LiPd2GaO6 (space group C2) | r2SCAN | computed least direct gap: 2.16 eV
Zr3NbCo2 (space group Fmm2) | PBE | density: 7.66 g/cm³ | energy above competing phases: 20 meV/atom | cohesive energy: 6.16 eV/atom | states at Fermi level: 1.18 per eV per atom
YCCl (space group C2/m) | r2SCAN+rVV10 | volume: 19.7 Å³/atom
Be4NpN4 (space group I4/m) | r2SCAN | shear modulus: 138.6 GPa | Young's modulus: 342 GPa
1T-PtS2 | r2SCAN+rVV10 | density: 7.68 g/cm³ | cohesive energy: 4.54 eV/atom; vs observed: density = 7.83 g/cm³, cohesive energy = 4.25 eV per atom (heats of formation)
Na4CuAgSb2 (space group C2/m) | r2SCAN+rVV10 | hole mass in the heaviest direction: 1.22 mₑ | holes' distance to the next band at their edge: 0.50 eV | electrons' least distance to the next band, among the states near their edge: 0.09 eV | holes' least distance to the next band, among the states near their edge: 0.19 eV | mean mass of the heavier carrier: 0.56 mₑ | contrast between the electrons' and the holes' directions: 10.2
PtS (space group P42/m) | r2SCAN+rVV10 | net moment: 0.00 μB/atom
K4MnOF4 (space group P21/m) | r2SCAN | density: 2.88 g/cm³ | energy above competing phases: 40 meV/atom | cohesive energy: 3.98 eV/atom
NbMnP (space group Pnma), double counting: fixed, kelvin: 600 | PBEsol+DMFT at 600 K with a fixed double counting, paramagnetic | paramagnet's gap by DMFT: 0.0 eV | mass enhancement by DMFT: 3.1 | electronic heat capacity coefficient γ by DMFT, per formula unit: 38.9 mJ/(mol K²) | paramagnet's largest lasting local moment along one axis by DMFT: 1.4 μB | largest instantaneous local moment along one axis by DMFT: 2.34 μB
Fe3Ni (space group Fm-3m) | PBEsol | density of states within about 0.4 eV of the Fermi level: 1.025 states/eV per atom | spin polarisation near the Fermi level: -51.17 % | largest spin moment on one atom: 2.704 μB
NaIn5Se4S4 (space group F-43m) | r2SCAN+rVV10 | energy above competing phases: 8 meV/atom
Al3PAs2 (space group P3m1), +2% biaxial strain in the (10-10) plane, other dimensions held | PBEsol | computed band gap: 1.20 eV
1T-Ta2CS2 | isotropic Eliashberg theory in PBEsol | superconducting temperature by isotropic Eliashberg theory: 1.2 K
LaRhGe (space group Pnma) | r2SCAN | energy of formation: -0.94 eV/atom
Be2MnF6 (space group I-42m) | r2SCAN+U | computed least direct gap: 5.58 eV
rutile GeO2 (space group P42/mnm), +1% biaxial strain in the (001) plane | PBEsol | lattice constant a: 4.475 Å | lattice constant c: 2.868 Å | density: 6.050 g/cm³ | mean distance to the nearest neighbour: 1.883 Å | shortest distance from Ge to its first shell of neighbours: 1.883 Å | longest distance from Ge to its first shell of neighbours: 1.943 Å; vs observed: unstrained GeO2 (P42/mnm): a = 4.396 Å (298 K, X-ray powder diffraction); unstrained GeO2 (α, tetragonal, P42/mnm): density = 6.239 g/cm³ (293 K)